DFT results

ordered In0.5Al0.5As0.375Sb0.625 in Cm, no. 8, neutral Al vacancy defect (next to 2 As and 2 Sb), 32-atom cell, from the pure elements by HSE06 hybrid DFT (remark: doubtful: it includes the strain energy of another functional's geometry) => defect formation energy 3.60 eV
CaAg(SeO4)2 in C2/m, no. 12 by r2SCAN meta-GGA => net moment 0.00 μB/atom
Ca2TiO4(100) surface in I4/mmm, no. 139, top layer Ca2TiO4, then Ca2TiO4 by r2SCAN meta-GGA => outer atoms move out from slab middle (Ca) -0.30 Å, outer atoms move out from slab middle (Ti) -0.07 Å
Sc2Ge3Br12 in Pm, no. 6 by r²SCAN+rVV10 => volume 29.7 Å³/atom
CaGe(BO3)2 in R-3, no. 148 by HSE06 hybrid DFT => calculated band gap 6.70 eV
RhPd5 in P4/mmm, no. 123 by r2SCAN meta-GGA => magnetisation 0.45 T, spin polarisation at Fermi level -60 %
ZrV2C2 in Immm, no. 71 by DFT (PBEsol) => lowest optical phonon at the zone centre (negative if imaginary) 187.5 cm⁻¹
Sr4AuZn3 in Pmm2 by HSE06 hybrid DFT => energy of formation -0.31 eV/atom
Cs2ReBr2Cl4 in I4/mmm, no. 139 by r²SCAN+rVV10 shifted to the HSE06 gap => refractive index at long wavelengths 1.88, electronic permittivity 3.55, refractive index at 589 nm 1.94, birefringence at long wavelengths 0.069, birefringence at 589 nm 0.091, Abbe number 17
IrPd3Sn4 in Pm, no. 6 by r2SCAN meta-GGA => mean Bader charge (Ir) -1.01 e, mean Bader charge (Pd) -0.56 e, mean Bader charge (Sn) 0.67 e
3R-copper(I) aluminate, +3% biaxial strain in the (10-10) plane by r2SCAN meta-GGA => lowest optical phonon at the zone centre (negative if imaginary) 159.0 cm⁻¹, mean electronic relative permittivity 5.246, long-wavelength refractive index (mean over directions) 2.290; vs measured: unstrained CuAlO2 (R-3m): electronic permittivity = 5.1 (single crystal, in the basal plane, fit to refractive-index dispersion from interference fringes)
La3CoO6 in Cmc21, at 300 K by r²SCAN+U => lattice thermal conductivity within one 100 nm grain (a) 1.8 W/(m K), lattice thermal conductivity within one 100 nm grain (b) 1.6 W/(m K), lattice thermal conductivity within one 100 nm grain (c) 2.5 W/(m K)
TiRuO3 in P21/m, (001) surface, 13.4 Å film by HSE06 hybrid DFT => surface electron affinity 4.15 eV
In3Al2N2P3 in R3m, no. 160, +2.4% uniaxial strain along [1-100] by PET-OMAD-S (machine-learned potential) => energy relative to the unstrained cell 3.660 meV/atom, uniaxial stress, positive in tension 2.583 GPa
germanium phosphide in P-3m1, no. 164, on the lattice of SiP by HSE06+D3(BJ) => calculated band gap 0.00 eV; vs measured: unstrained GeP (C2/m): band gap = 0.9 eV
CoNi2Ga in P4/mmm, no. 123, -2% biaxial strain in the (001) plane by r2SCAN meta-GGA => density of states within about 0.2 eV of the Fermi level 0.556 states/eV per atom, mean Fermi velocity 2.982 10⁵ m/s, spin polarisation near the Fermi level -59.45 %, largest spin moment on one atom 1.762 μB, energy relative to the unstrained cell 5.885 meV/atom, mean in-plane stress, positive in tension -4.542 GPa
niobium subcarbide(111) surface in Pbcn, no. 60, top layer Nb, then Nb, Nb and 2 C by r2SCAN meta-GGA => work function 3.46 eV
Mn2Fe in Cmcm by r2SCAN meta-GGA => largest spin moment within a sphere 3.38 μB
Ca5ZnO6 in C2/m, no. 12 by r2SCAN meta-GGA => energy of formation -2.90 eV/atom
rock-salt RbI in Fm-3m by PBEsol, at 300 K with vibrations, on the crystal relaxed again in that => volume 50.4 Å³/atom; vs measured: volume = 49.21 Å³/atom (diffraction)
I41/amd Sn(100) on P63mc MoN(11-20) by r²SCAN+rVV10 => work of separation 2.14 J/m², shortest distance across 2.20 Å, contact potential 0.108 eV
BeIn2Cl4 in I-42m, no. 121 by r²SCAN+rVV10 => mean electron mass 0.07 m_e
CaB2C14 in Pm, no. 6 by r2SCAN meta-GGA => shear modulus 91 GPa, Young's modulus 220 GPa
Co2AlO4 in Imma by HSE06 hybrid DFT => calculated least direct gap 3.24 eV